{"formula": "trigonal C2GeSi2Sn", "sg": "P3m1, #156", "xc": "HSE06", "E_f [eV per atom]": 0.51}
{"formula": "CdI2-type S2Si", "xc": "r²SCAN+rVV10", "E_f [eV per atom]": -0.66, "experiment": "S2Si (Ibam): formation enthalpy = -250 kJ/mol (298 K, thermochemical tables)"}
{"formula": "tetragonal SiTiZn2", "sg": "P4/mmm, #123", "xc": "MACE-MPA-0 (machine-learned potential)", "E_f [eV per atom]": -0.32}
{"formula": "orthorhombic CsF·2H2O", "sg": "Pmc21, #26", "xc": "r²SCAN+rVV10", "E_f [eV per atom]": -1.55}
{"formula": "hexagonal Fe3IrTi2", "sg": "P63/mmc, #194", "xc": "r²SCAN", "E_f [eV per atom]": -0.35}
{"formula": "CdNb2O6", "sg": "C2/m", "xc": "MACE-MPA-0 (machine-learned potential)", "E_f [eV per atom]": -2.44}
{"formula": "monoclinic Ir2Rh4W", "sg": "C2/m, #12", "xc": "r²SCAN", "E_f [eV per atom]": -0.17}
{"formula": "trigonal Mo4S7Te", "sg": "P3m1, #156", "xc": "rVV10", "E_f [eV per atom]": -0.84}
{"formula": "trigonal PtS6TiZr", "sg": "P3m1, #156", "xc": "HSE06+D3(BJ)", "E_f [eV per atom]": -1.31}
{"formula": "hexagonal SnZr3", "sg": "P63/mmc, #194", "xc": "r²SCAN", "E_f [eV per atom]": -0.39}
{"formula": "Ag2CuSiTe4", "sg": "I-4", "xc": "r²SCAN+rVV10", "E_f [eV per atom]": -0.07}
{"formula": "hexagonal Ge3Mo5", "sg": "P63/mcm, #193", "xc": "SCAN", "E_f [eV per atom]": -0.04}
{"formula": "monoclinic Hf2NO5Ta", "sg": "P21/c, #14", "xc": "HSE06", "E_f [eV per atom]": -3.07}
{"formula": "trigonal OZr2", "sg": "P-3m1, #164", "xc": "r²SCAN", "E_f [eV per atom]": -1.92}
{"formula": "tetragonal BaCaN2Rh2", "sg": "P-4m2, #115", "xc": "r²SCAN", "E_f [eV per atom]": -0.66}
{"formula": "triclinic AgCoF4", "sg": "P-1, #2", "xc": "r²SCAN+U", "E_f [eV per atom]": -1.80}
{"formula": "Sr4Cr3O9", "sg": "P1", "xc": "r²SCAN+U", "E_f [eV per atom]": -2.76}
{"formula": "cubic N4ScZr3", "sg": "Pm-3m, #221", "xc": "r²SCAN", "E_f [eV per atom]": -2.02}
{"formula": "monoclinic C13H16O2", "sg": "C2, #5", "xc": "r²SCAN+rVV10", "E_f [eV per atom]": -0.19}
{"formula": "trigonal Al4CO3Ti8", "sg": "P-3m1, #164", "xc": "r²SCAN", "E_f [eV per atom]": -1.38}
{"formula": "Y5Ga2B8", "sg": "P4/mbm", "xc": "r²SCAN", "E_f [eV per atom]": -0.69}
{"formula": "tetragonal Al2Co2IrRhTi2", "sg": "P-4m2, #115", "xc": "r²SCAN", "E_f [eV per atom]": -0.87}
{"formula": "cubic F6HgNiRb2", "sg": "Fm-3m, #225", "xc": "r²SCAN+U", "E_f [eV per atom]": -2.42}
{"formula": "monoclinic IrLiO6Tl2", "sg": "C2/m, #12", "xc": "r²SCAN", "E_f [eV per atom]": -1.00}